Benchmark for gray As (R-3m)

### C11
| source | value | notes |
|---|---|---|
| r2SCAN+D3(BJ) | 145.7 GPa | calculated |
| PBE | 121 GPa | calculated |
| OFR2 | 140 GPa | calculated |
| PBE+D3(BJ) | 161.2 GPa | calculated |
| r2SCAN+rVV10 | 139 GPa | calculated |
| optB88-vdW | 120 GPa | calculated |
| LDA | 162.8 GPa | calculated |
| MS2 | 147 GPa | calculated |
| PET-OMAD-S (machine-learned potential) | 120.7 GPa | calculated |
| PBE+D3 | 150 GPa | calculated |
| SCAN | 140 GPa | calculated |
| PBEsol | 145.5 GPa | calculated |
| revTPSS | 133 GPa | calculated |
| rev-vdW-DF2 | 130 GPa | calculated |
| measured | 130 GPa | trigonal, single crystal, 298 K |
| measured | 123.6 GPa | α-As |
| measured | 130.2 GPa | single crystal, ultrasonic pulse echo |

### C13
| source | value | notes |
|---|---|---|
| rVV10 | 30 GPa | calculated |
| MS2 | 28.2 GPa | calculated |
| PET-OMAD-S (machine-learned potential) | 30.2 GPa | calculated |
| rev-vdW-DF2 | 28.7 GPa | calculated |
| OFR2 | 27.9 GPa | calculated |
| LDA | 34.8 GPa | calculated |
| PBE | 25.79 GPa | calculated |
| revTPSS | 28.4 GPa | calculated |
| revPBE+D3 | 32.3 GPa | calculated |
| r2SCAN+D4 | 31.6 GPa | calculated |
| vdW-DF3-opt2 | 29.1 GPa | calculated |
| PBE+D3(BJ) | 30.49 GPa | calculated |
| PBEsol | 30.6 GPa | calculated |
| r2SCAN+D3(BJ) | 29.46 GPa | calculated |
| measured | 64.3 GPa | trigonal, single crystal, 298 K |
| measured | 62.3 GPa | α-As |

### Debye temperature
| source | value | notes |
|---|---|---|
| r2SCAN+rVV10 | 265 K | calculated |
| PBEsol | 305.3 K | calculated |
| PET-OMAD-S (machine-learned potential) | 294.6 K | calculated |
| measured | 285 K | rhombohedral |
| measured | 282 K | compiled low-temperature limit |
| measured | 275 K | - |

### Volume
| source | value | notes |
|---|---|---|
| PBE | 22.6 Å³/atom | calculated |
| PW91 | 22.63 Å³/atom | calculated |
| vdW-DF-cx | 21.19 Å³/atom | calculated |
| AM05 | 20.93 Å³/atom | calculated |
| SCAN | 21.69 Å³/atom | calculated |
| LDA | 20.42 Å³/atom | calculated |
| revTPSS | 21.43 Å³/atom | calculated |
| r2SCAN+D4 | 22.06 Å³/atom | calculated |
| r2SCAN+rVV10 | 21.9 Å³/atom | calculated |
| PBEsol+D3(BJ) | 19.85 Å³/atom | calculated |
| WC | 21 Å³/atom | calculated |
| PBEsol | 20.86 Å³/atom | calculated |
| vdW-DF3-opt2 | 22 Å³/atom | calculated |
| OFR2 | 21.19 Å³/atom | calculated |
| measured | 21.33 Å³/atom | 78 K, diffraction |
| measured | 21.53 Å³/atom | diffraction |
| measured | 21.52 Å³/atom | 299 K, diffraction |

### Entropy at 300 K
| source | value | notes |
|---|---|---|
| PET-OMAD-S (machine-learned potential) | 36.15 J/(K mol As) | calculated |
| PBEsol | 36.39 J/(K mol As) | calculated |
| measured | 8.4 cal/(mol K) | standard entropy, gray metal, 298 K |
| measured | 35 J/(mol K) | standard entropy, 298 K |
| measured | 35.15 J/(mol K) | standard entropy, 298 K |

### C12
| source | value | notes |
|---|---|---|
| PET-OMAD-S+D3(BJ) (machine-learned potential) | 49.55 GPa | calculated |
| LDA | 44.11 GPa | calculated |
| PBEsol | 44.8 GPa | calculated |
| PBE | 37.31 GPa | calculated |
| HSE06+D3 | 44.8 GPa | calculated |
| r2SCAN+D4 | 47.2 GPa | calculated |
| revTPSS | 43.5 GPa | calculated |
| r2SCAN+rVV10 | 48.2 GPa | calculated |
| vdW-DF3-opt2 | 42.2 GPa | calculated |
| vdW-DF-cx | 42.7 GPa | calculated |
| revPBE+D3 | 39.9 GPa | calculated |
| r2SCAN+D3 | 48.1 GPa | calculated |
| r2SCAN+D3(BJ) | 45.94 GPa | calculated |
| MS2 | 45.7 GPa | calculated |
| measured | 30.3 GPa | trigonal, single crystal, 298 K |
| measured | 19.7 GPa | α-As |